| formula | symmetry | case | functional | remark | result | experiment |
|---|---|---|---|---|---|---|
| monoclinic Fr2Ti2O5 | C2/m | - | r2SCAN+U | - | rms displacement of Fr along the a axis at 298 K 0.115 Å; rms displacement of Fr along the b axis at 298 K 0.115 Å; rms displacement of Fr along c at 298 K 0.125 Å; rms displacement of Ti along the a axis at 298 K 0.066 Å; rms displacement of Ti along the b axis at 298 K 0.074 Å; rms displacement of Ti along c at 298 K 0.089 Å | - |
| (10-10)-oriented hexagonal NaY3SiS7 surface | P63 | terminated by a half layer of Na over S | DFT (r2SCAN) | - | calculated band gap at the surface 2.59 eV | - |
| monoclinic Sc4ZrTi3In4 | C2/m | - | PET-OMat-S (machine-learned potential) | - | mean atomic volume 22 Å³/atom | - |
| cubic Ra2ScReO6 | Fm-3m | - | DFT (r2SCAN) | - | absolute value of the spin moment μ_S at the Re site (SOC included) 0.83 μ_B | - |
| tetragonal MgBeSi2As4 | I-4 | holes | HSE06 with spin–orbit coupling | - | absolute Seebeck coefficient S(T = 600 K) at doping level N = 1e+18 cm⁻³ 605 uV/K; absolute Seebeck coefficient S(T = 600 K) at doping level N = 1e+19 cm⁻³ 409 uV/K; absolute Seebeck coefficient S(T = 600 K) at doping level N = 1e+20 cm⁻³ 226 uV/K; absolute Seebeck coefficient S(T = 600 K) at doping level N = 1e+21 cm⁻³ 98 uV/K | - |
| calciborite (CaB2O4) | - | - | r2SCAN shifted to the HSE06 gap | - | refractive index n_a at 589 nm 1.66; refractive index at 589 nm for light polarized along b 1.62; index of refraction along c at a wavelength of 589 nm 1.67 | - |
| tetragonal Sr5Ni2Bi | I4/mcm | - | DFT (r2SCAN) | - | C11 47.0 GPa; C12 20.3 GPa; C13 21.7 GPa; C33 35.6 GPa; C44 18.5 GPa; C66 12.0 GPa | - |
| amorphous Si2N2O | - | Ti on Si's site, mean over sites | hybrid DFT (HSE06) | this method failed its lab check in oxides; a learned potential made the glass | acceptor ionization energy (0/-1) 2.90 eV; acceptor level (0/-1) below E_c 1.78 eV; double acceptor level (-1/-2) above E_v 4.13 eV; double acceptor level (-1/-2) below E_c 0.56 eV | - |
| cubic Rb2KRhH6 | Fm-3m | - | DFT (r2SCAN) | - | linear pressure coefficient of E_g 92.2 meV/GPa; calculated slope of E_g versus the natural logarithm of volume -2.44 eV; calculated rate of change of the minimum vertical gap with the natural logarithm of volume -2.61 eV; inverse volume compressibility 26.5 GPa | - |
| P4/mbm Nb3B2(111) on I41md NbAs(001) | - | - | r2SCAN+rVV10 | - | shortest nearest-neighbour distance across the interface 2.08 Å | - |
| monoclinic BaCaVF7 | P21/c | - | hybrid DFT (HSE06) | - | largest absolute integrated magnetization in any V atomic sphere 1.51 μ_B | - |
| cubic ScCrF6 | Fm-3m | - | r2SCAN+U | - | T_CW -9.6 K | - |
| orthorhombic PbIBr | Pnma | - | r2SCAN+rVV10 | - | avg. Bader vol. (Pb) 25.4 Å3; avg. Bader vol. (I) 43.3 Å3; avg. Bader vol. (Br) 32.2 Å3 | - |
| rocksalt LaN | Fm-3m | - | DFT (r2SCAN) | has imaginary modes | softest phonon mode frequency (negative if unstable) -196 1/cm | - |
| hexagonal Mn4OF6 | P63mc | - | r2SCAN+U | - | density of states effective mass for electrons 0.51 mₑ; N_c at 300 K 9.2e+18 cm^-3; energy difference from the first conduction band to the next with the same spin 1.76 eV; hole effective mass m_p* 8.0 mₑ; hole density-of-states effective mass 9.6 mₑ; effective valence band density of states (300 K) 7.4e+20 cm^-3 | - |
| hexagonal RbSnIO6 | P6322 | - | DFT (r2SCAN) | - | optical dielectric constant 2.83; lattice contribution to the static dielectric constant 3.64; real part of the refractive index 1.68; optical anisotropy Δn 0.222; sub-gap reflectivity R 0.065; high-frequency polarizability α_∞ 14.0 Å³ per formula unit | - |
| orthorhombic Cu2GeO3 | Imm2 | - | DFT-PBEsol | - | mean atomic volume 12 Å³/atom | - |
| tetragonal Zr2Cu2SnSiP2 | P-4m2 | - | optB88-vdW | - | DOS within ~0.4 eV of E_F 0.201 states/eV per atom | - |
| tetragonal BeSiSb2 | I-42d | - | r2SCAN+rVV10 | - | F_vib including zero-point energy at 50 K 48 meV atom⁻¹; F_vib including zero-point energy at 100 K 44 meV atom⁻¹; F_vib including zero-point energy at 200 K 29 meV atom⁻¹; F_vib including zero-point energy at 298 K 4 meV atom⁻¹; F_vib including zero-point energy at 600 K -110 meV atom⁻¹; F_vib including zero-point energy at 1000 K -319 meV atom⁻¹ | - |
| monoclinic Tl3PrY2Te6 | C2/m | - | hybrid DFT (HSE06) | 4f levels left out | calculated direct band gap 1.69 eV; calculated band gap including spin-orbit coupling 0.87 eV; calculated E_g^dir (with SOC) 1.49 eV | - |
| CuInCr4S8 | F-43m | Cr 2p core level, reference: chromium, in space group 229 | DFT (r2SCAN) | - | binding energy E_B (E_VBM = 0) 574.23 eV; XPS chemical shift -0.03 eV; core-level shift excluding final-state screening -0.99 eV; final-state contribution to the core-level shift 0.95 eV | - |
| orthorhombic BaPbHf2O6 | Pmm2 | shear strain of +4.5% between the [001] and [010] directions | DFT (r2SCAN) | - | electron band mass 0.93 mₑ | - |
| rhombohedral Ti2W3 | R-3m | - | DFT (r2SCAN) | - | rigidity modulus 79.3 GPa; Young's modulus of elasticity 213 GPa; Poisson's ratio σ 0.34; ρ 13.5 g/cc; inverse volume compressibility 223 GPa; universal anisotropy index A^U 0.02 | - |
| orthorhombic HfO2 | Pbca | - | DFT (r2SCAN) | - | rigidity modulus 105 GPa; Young's modulus of elasticity 270 GPa | HfO2 (P21/c): shear modulus 109.2 GPa (powder, sonic resonance at room temperature); HfO2 (monoclinic, P21/c): Young's modulus 246 GPa (ceramic, 298 K) |